DFT results

Hg1 Li2 Si1 Te4 (I-4) by r2SCAN+rVV10 → atomic volume 30.5 Å^3/atom
La2 N11 Sc3 Ta4 (C2/m), ISPIN = 1 by PBE → atomic volume 12.3 Å^3/atom
rock-salt calcium sulfide (Fm-3m) by PBEsol → atomic volume 22.3 Å^3/atom; vs experimental value: volume = 23.03 Å³/atom (diffraction)
Ag1 Pt1 (P4/mmm) by PBEsol → atomic volume 15.7 Å^3/atom
B6 Mg1 Nb2 (P6/mmm) by r2SCAN → atomic volume 9.4 Å^3/atom
Li1 O1 Rb1 (Cmce) by optB86b-vdW → atomic volume 16.3 Å^3/atom; vs experimental value: Li1 O1 Rb1 (Pnma): volume = 17.11 Å³/atom (diffraction)
Be1 Ge1 S4 Zn1 (I-4) by HSE06 → atomic volume 19.5 Å^3/atom
Al1 In2 Sb3 (C222) by r2SCAN → atomic volume 33.2 Å^3/atom
alpha-magnesium by PET-OMAD-S (machine-learned potential) → atomic volume 22.4 Å^3/atom; vs experimental value: volume = 23.24 Å³/atom (diffraction)
Ca3 Li4 N6 Si2 (C2/m) by r2SCAN → atomic volume 11.1 Å^3/atom
Fe2Co (P4/nmm) by r2SCAN → atomic volume 11.4 Å^3/atom
Sr(SCN)2 (Immm) by r2SCAN → atomic volume 20.9 Å^3/atom; vs experimental value: Sr(SCN)2 (C2/c): volume = 19.12 Å³/atom (diffraction)